Computed values

With PBEsol+DMFT, we obtain for NiPt2Co (space group #10) ((001) plane strained biaxially by -1.2%) an electronic heat capacity coefficient γ of 102.56 mJ/(mol K²). With r2SCAN meta-GGA, we obtain for Sc3TiC2Se2 (space group P3m1) an energy above hull of 98 meV/atom, a cohesive energy of 5.94 eV/atom, a states at Fermi level of 0.35 per eV per atom, an unenhanced Sommerfeld coefficient of 6.64 mJ/(mol K²) and a density of 4.87 g/cm³. With r²SCAN, harmonic, at constant volume, we obtain for cubic BaSnO3 (space group Pm-3m) a harmonic heat capacity at 298 K by r2SCAN of 103.0 J/(mol K). Calculations on CdSiP2 (space group #122) with r2SCAN meta-GGA yield a volume at 300 K of 21.40 Å³/atom, a density at 300 K of 3.93 g/cm³, a static bulk modulus of 83 GPa, a bulk modulus at 0 K of 82 GPa, a bulk modulus at 300 K of 81 GPa and a heat capacity at constant pressure at 300 K of 85.6 J/(mol K). Experimentally, it has a density of 3.97 g/cm³ (chalcopyrite, pycnometric) and a bulk modulus of 97 GPa (chalcopyrite). Calculations on Fe2BaO4 (space group #36) with r²SCAN+U yield a volume at 300 K of 15.77 Å³/atom, a density at 300 K of 4.71 g/cm³, a static bulk modulus of 72 GPa, a bulk modulus at 0 K of 70 GPa, a bulk modulus at 300 K of 69 GPa and a heat capacity at constant pressure at 300 K of 140.0 J/(mol K). When it is measured, the volume is 15.40 Å³/atom (diffraction) and the density is 4.806 g/cm³ (orthorhombic, X-ray density, XRD Rietveld refinement). With r²SCAN, quasi-harmonic to first order, at constant pressure, with the electrons' part, if any, we obtain for Nd4Zn12PbSnGe4 (space group Pm) a heat capacity at constant pressure at 300 K by r2SCAN of 552 J/(mol K). Calculations on Al5CoLa (space group #123) with PBEsol+DMFT yield an electronic heat capacity coefficient γ of 4.641 mJ/(mol K²). With PET-MAD, harmonic, on a structure that the potential relaxed and DFT didn't, we obtain for LaSi3As5 (space group #63) a ratio of the lowest phonon gap's upper edge to its lower (1 if there is no gap) by a learned potential of 1.3, a zero-point energy by a learned potential of 38.5 meV per atom and a vibrational entropy at 298 K by a learned potential of 281.7 J/(mol K). Calculations on BaSb2B2O7 (space group #155) with r2SCAN meta-GGA yield a vibrational entropy (50 K) of 29 J/(mol K), a vibrational entropy (100 K) of 79 J/(mol K), a vibrational entropy (200 K) of 166 J/(mol K), a vibrational entropy (298 K) of 236 J/(mol K), a vibrational entropy (600 K) of 401 J/(mol K) and a vibrational entropy (1000 K) of 541 J/(mol K). Calculations on IrYGe2 (space group #71) with r2SCAN meta-GGA yield an energy above hull of 0.0 meV/atom, a cohesive energy of 5.63 eV/atom, a states at Fermi level of 0.29 per eV per atom, an unenhanced Sommerfeld coefficient of 2.72 mJ/(mol K²), a density of 9.34 g/cm³ and a formation energy with spin-orbit coupling of -0.869 eV/atom. With r²SCAN+rVV10, we obtain for Zn2TeSe (space group #8) an isochoric heat capacity (50 K) of 37.2 J/(mol K), an isochoric heat capacity (100 K) of 70.0 J/(mol K), an isochoric heat capacity (200 K) of 90.4 J/(mol K), an isochoric heat capacity (298 K) of 95.2 J/(mol K), an isochoric heat capacity (600 K) of 98.8 J/(mol K) and an isochoric heat capacity (1000 K) of 99.2 J/(mol K). Calculations on BiY6Se3S2 (space group #12) with r2SCAN meta-GGA yield an energy above hull of 55 meV/atom, a cohesive energy of 5.28 eV/atom, a states at Fermi level of 0.44 per eV per atom, an unenhanced Sommerfeld coefficient of 12.4 mJ/(mol K²), a density of 5.94 g/cm³ and a formation energy with spin-orbit coupling of -1.900 eV/atom.